Calculated properties

C14S4F8 [P21/c] / hybrid DFT (HSE06) / calculated minimum direct band gap 3.51 eV / calculated SOC-corrected band gap 3.18 eV
melt-quenched amorphous ZrTaN (atomic ratio Zr:Ta:N = 50:10:40) / DFT (r2SCAN) (remark: a learned potential made the glass; some cells are partly ordered; this method failed its lab check) / total thermal conductivity λ at T = 100 K 1.23 W m⁻¹ K⁻¹ / total thermal conductivity λ at T = 150 K 1.73 W m⁻¹ K⁻¹ / total thermal conductivity λ at T = 200 K 2.20 W m⁻¹ K⁻¹ / total thermal conductivity λ at T = 250 K 2.65 W m⁻¹ K⁻¹ / total thermal conductivity λ at T = 400 K 4.01 W m⁻¹ K⁻¹ / total thermal conductivity λ at T = 500 K 4.93 W m⁻¹ K⁻¹
HfMoB2 [Amm2] / DFT (r2SCAN) / closest B–B contact distance 1.85 angstrom / dNN(Mo–B) 2.34 angstrom / dNN(Hf–B) 2.44 angstrom
Ti2Mn2RhIrAl2 [P-4m2] / DFT (r2SCAN) / Vzz at the Ti nucleus -0.99 ×10²¹ V/m² / modulus of the titanium nuclear quadrupole coupling e²Qq/h 5.94 MHz / highest-frequency Ti NQR line 1.26 MHz / Vzz at the Rh nucleus -1.30 ×10²¹ V/m² / rhodium electric field gradient (EFG) asymmetry parameter 0.55
Ba4BiSbO [I4mm] / HSE06 with spin–orbit coupling / intrinsic Seebeck coefficient at 600 K -8 μV/K / intrinsic Seebeck coefficient at 900 K -22 μV/K
Cu2GeSSe2 [Cmc21] / DFT (r2SCAN) (remark: doubtful) / reciprocal of the direction-averaged inverse hole effective mass 1.053 m0
Li2CdGeS4 [Pmn21], temperature: 600 K / DFT (r2SCAN) / κL ∥ a (within one 100 nm grain) 1.9 W m⁻¹ K⁻¹ / lattice thermal conductivity along the b axis within a single 100 nm grain 0.99 W m⁻¹ K⁻¹ / phonon thermal conductivity in the c direction inside one 100 nm grain 1.5 W m⁻¹ K⁻¹
Hf4FeP [P4/mcc] / DFT (r2SCAN) / site-projected magnetic moment of Hf -0.14 Bohr magnetons / site-projected magnetic moment of Fe 1.98 Bohr magnetons
V7Ag [Im-3m] / DFT (r2SCAN) / volume 13.7 Å³ per atom
anti-PbCl2-type Cs2S / r²SCAN+rVV10 / Cs 5p PDOS per atom integrated over occupied states 5.9 / Cs 5p-band center vs. VBM (occupied states) -8.47 eV / S 3p PDOS per atom integrated over occupied states 5.4 / S 3p-band center vs. VBM (occupied states) -0.41 eV
B2NP [P3m1], (10-10) biaxial strain, ε∥ = +3%, ε⊥ = 0 / hybrid DFT (HSE06) / calculated band gap Eg 1.13 eV
TiTaNiPd [P4mm] / DFT (r2SCAN) / Vzz at the Pd nucleus -7.46 ×10²¹ V/m² / palladium electric field gradient (EFG) asymmetry parameter 0.00 / modulus of the palladium nuclear quadrupole coupling e²Qq/h 119 MHz / highest-frequency Pd NQR line 35.7 MHz
Ag16Cd7TcSi8O32 [P1] / HSEsol / ΔHf -1.38 eV/atom
Ag5Zn [P-62m] / DFT (r2SCAN) / Ag 4d partial density of states at the Fermi level per eV per Ag atom 0.035 / Zn 3d partial density of states at the Fermi level per eV per Zn atom 0.004
Ta3VRu [C2/m] / DFT (r2SCAN) / ρλ along the worst axis 18.1 ×10⁻¹⁶ Ω m²
Y6PtO12 [R-3], temperature: 600 K / DFT (r2SCAN) / lattice thermal conductivity 2.3 W m⁻¹ K⁻¹ / lattice thermal conductivity κl in the absence of isotopic disorder 2.3 W m⁻¹ K⁻¹ / lattice contribution to the thermal conductivity with 100 nm grains 2.0 W m⁻¹ K⁻¹ / lattice heat diffusivity 0.80 mm²/s / ρc_v 2.89 MJ/(m³ K) / heat-capacity-weighted mean anharmonic linewidth relative to frequency (%) 5.4
Cs2NaCrF6 [Fm-3m] / DFT (LDA) / volume 14.9 Å³ per atom; vs experimental value: Cs2NaCrF6 (R-3m): volume = 16.88 Å³/atom (diffraction)
Na2HfTe3 [C2/m] / hybrid DFT (HSE06) / calculated band gap Eg 1.55 eV
LaPd5Sn2 [Immm] / DFT (r2SCAN) / plasma frequency 3.59 eV / r.m.s. Fermi speed 3.99 ×10⁵ m/s / ρ0λ product 17.4 ×10⁻¹⁶ Ω m² / smallest principal plasma frequency 3.08 eV / largest principal value of ωp 3.91 eV / ρλ product along the best axis 14.0 ×10⁻¹⁶ Ω m²
BaCa3S4 [P63/mmc] / r²SCAN+rVV10 / electron density-of-states effective mass 1.4 m0 / effective density of states for electrons at T = 300 K 3.9e+19 cm⁻³ / energy separation between the two lowest conduction bands 0.00 eV / effective mass of a hole (m*h) 0.64 m0 / m*_DOS,h 0.71 m0 / Nv at 300 K 1.5e+19 cm⁻³
CuIn2O4 [Imma] / r²SCAN+U / magnetization M 0.00 μ_B/atom
Fe5Pb [P4/mmm], spin-polarized, FM / DFT (PBEsol) / N(E) within ~0.4 eV of EF 0.890 states/eV per atom / spin polarization ratio near the Fermi energy -21.81 % / largest atomic spin magnetic moment 2.603 Bohr magnetons
Sc3ZrCo4 [P4/mmm] / DFT (r2SCAN) / real permittivity ε′ at 633 nm 9.4 / imaginary part of the dielectric function at 633 nm 17
LaGaBi2 [P6/mmm] / r²SCAN+rVV10 / modulus of rigidity 34.6 GPa / elastic modulus 86.8 GPa / Poisson's ratio ν 0.25 / mass per unit volume 8.90 g/cm³ / B 59.0 GPa / AU 0.04
BaFe2Nb2(PO4)6 [P21/c] / r²SCAN+U / Ba 5p PDOS per atom integrated over occupied states 6.0 / Ba 5p-band center vs. VBM (occupied states) -10.40 eV / Fe 3d PDOS per atom integrated over occupied states 5.6 / Fe 3d-band center vs. VBM (occupied states) -5.75 eV / Nb 4d PDOS per atom integrated over occupied states 2.5 / Nb 4d-band center vs. VBM (occupied states) -4.93 eV
CaPd4Cu2 [I4/mmm] / DFT (r2SCAN) / stiffness coefficient c11 157 GPa / stiffness coefficient c12 128 GPa / stiffness coefficient c13 90.0 GPa / stiffness coefficient c33 222 GPa / stiffness coefficient c44 29.8 GPa / stiffness coefficient c66 40.9 GPa
ZnTeO3 [P21/c] / DFT (r2SCAN) / effective mass mn* for electrons 19° away from the a axis 0.53 m0 / conduction-band effective mass at 19° from the normal to the (001) plane 0.70 m0 / electron effective mass along b 1.1 m0
Ba2ScInS5 [Cmc21], at 300 K / r²SCAN+rVV10 / phonon frequency at which cumulative κ_lat reaches 50% of the total 39 cm⁻¹ / phonon frequency at which cumulative κ_lat reaches 90% of the total 113 cm⁻¹
TiCoRhSi [F-43m] / DFT (r2SCAN) / wavelength of the reflectance dip 420 nm / reflectance at the dip 49 %
Mn2ZnAs2 [P-3m1], on the r2SCAN structure / LC-ωPBE / calculated band gap Eg 5.13 eV
CuAuF4 [I4/mcm] / hybrid DFT (HSE06) / maximum absolute local magnetic moment on Cu (atomic-sphere integration) 0.75 Bohr magnetons / maximum absolute local magnetic moment on Au (atomic-sphere integration) 0.49 Bohr magnetons
AgV(SO4)2(10-14) surface [R-3], terminated by O over O and O / r²SCAN+U / outward shift δz of outer O atoms with respect to mid-slab -0.16 angstrom